Within r²SCAN, orthorhombic Ca3Pd2Zn2 intermetallic (Pbcm, No. 57) is found to have a cell volume per atom of 22.5 Å3/atom.
tetragonal CuInSn intermetallic (P4mm, No. 99) (at 4 GPa) was studied in SCAN, where its cell volume per atom equals 19.5 Å3/atom.
Within r²SCAN, tetragonal TaMo3Si8 (tantalum molybdenum silicide) (P4/mmm, No. 123) is found to have a cell volume per atom of 13.6 Å3/atom.
cubic iron(II,III) oxide (at 5 GPa) was studied in CHGNet 0.3.0 (machine-learned potential), where its cell volume per atom equals 10.7 Å3/atom. Experiment gives Fe3O4 (Fd-3m) at ambient pressure a volume of 10.57 Å³/atom (diffraction).
Within r²SCAN, HfZrP2 (P-3m1) is found to have a cell volume per atom of 18.3 Å3/atom.
Within AM05, Ba2ZnF6 (I4/mmm) (-1% biaxial strain in the (110) plane) is found to have a cell volume per atom of 14.7 Å3/atom.
hexagonal La5Ge3 (lanthanum germanide) (P63/mcm, No. 193) was studied in optB86b-vdW, where its cell volume per atom equals 29.6 Å3/atom.
Within GGA-PBEsol, tetragonal SrAl6 intermetallic (P4/mmm, No. 123) is found to have a cell volume per atom of 21.6 Å3/atom.
Y5Rh4Ge10 (P4/mbm) was studied in r²SCAN, where its cell volume per atom equals 19.1 Å3/atom.
Within r²SCAN, rhombohedral Al6 As4 Ga1 N3 (R3m, No. 160) is found to have a cell volume per atom of 17.1 Å3/atom.
Within GGA-PBEsol, triclinic Pd2Cd intermetallic (P-1, No. 2) is found to have a cell volume per atom of 15.8 Å3/atom.
Sr2Ag3Sn5 (Ibam) was studied in r²SCAN, where its cell volume per atom equals 26.5 Å3/atom.
orthorhombic Ca3 In1 N1 Sb2 (Immm, No. 71) was studied in GGA-PBEsol, where its cell volume per atom equals 24.2 Å3/atom.
Within BEEF-vdW, tetragonal TaNbN (tantalum niobium nitride) (P4/nmm, No. 129) is found to have a cell volume per atom of 13.3 Å3/atom.
Zn3GeO5 (C2/m) was studied in r²SCAN, where its cell volume per atom equals 10.4 Å3/atom.
Within r²SCAN, monoclinic EuPtTiTe5 (europium platinum titanium telluride) (P21/m, No. 11) is found to have a cell volume per atom of 29.6 Å3/atom.
Within r²SCAN, LiCu2F6 (P321) (remark: doubtful: two programs disagree under PBEsol) is found to have a cell volume per atom of 10.3 Å3/atom.
monoclinic VZn2Al8 intermetallic (C2/m, No. 12) was studied in r²SCAN, where its cell volume per atom equals 15.4 Å3/atom.
Within r²SCAN, Ca5Ta4O15 (P-3c1) is found to have a cell volume per atom of 12.4 Å3/atom.
cubic TiCu5 intermetallic (F-43m, No. 216) (+1.5% axial strain in the [110] direction) was studied in BEEF-vdW, where its cell volume per atom equals 13.3 Å3/atom.
monoclinic Se2 Te1 (C2, No. 5) was studied in PET-MAD-S 1.6+D3(BJ) (machine-learned potential) (remark: doubtful: it relaxed to a cell whose proportions differ from the given one's by over 8%), where its cell volume per atom equals 28.8 Å3/atom.
Within r²SCAN+U, monoclinic Na3NiSc2O6 (sodium nickel scandium oxide) (C2/m, No. 12) is found to have a cell volume per atom of 11.1 Å3/atom.
Within r²SCAN+rVV10, a random solid solution of HfxZr1−xS3 (x = 0.9) (P21/m, No. 11) is found to have a cell volume per atom of 20.5 Å3/atom.
rhombohedral As1 B2 P1 (R3m, No. 160) was studied in r²SCAN+rVV10, where its cell volume per atom equals 12.6 Å3/atom.
monoclinic Cs4Bi2S5 (cesium bismuth sulfide) (Cm, No. 8) was studied in r²SCAN+rVV10, where its cell volume per atom equals 38.6 Å3/atom.
Within r²SCAN, trigonal Zr3Sn2C2 (zirconium tin carbide) (P-3m1, No. 164) is found to have a cell volume per atom of 17.9 Å3/atom.
orthorhombic Mg6La4LiAg intermetallic (Fmm2, No. 42) was studied in r²SCAN, where its cell volume per atom equals 27.4 Å3/atom.
Within r²SCAN, cubic O1 S3 Zn4 (P-43m, No. 215) is found to have a cell volume per atom of 17.4 Å3/atom.
tetragonal O9 S2 Sb2 (P41212, No. 92) was studied in r²SCAN, where its cell volume per atom equals 14.8 Å3/atom. In experiments on O9 S2 Sb2 (P41212), the volume is 14.23 Å³/atom (diffraction).
triclinic Am1 Fr1 O8 S2 (P-1, No. 2) was studied in r²SCAN, where its cell volume per atom equals 18.7 Å3/atom.
hexagonal SrPtCu4 intermetallic (P-6m2, No. 187) was studied in GGA-PBEsol, where its cell volume per atom equals 16.0 Å3/atom.
Within r²SCAN, tetragonal Zr3InN (zirconium indium nitride) (P4/mbm, No. 127) is found to have a cell volume per atom of 18.4 Å3/atom.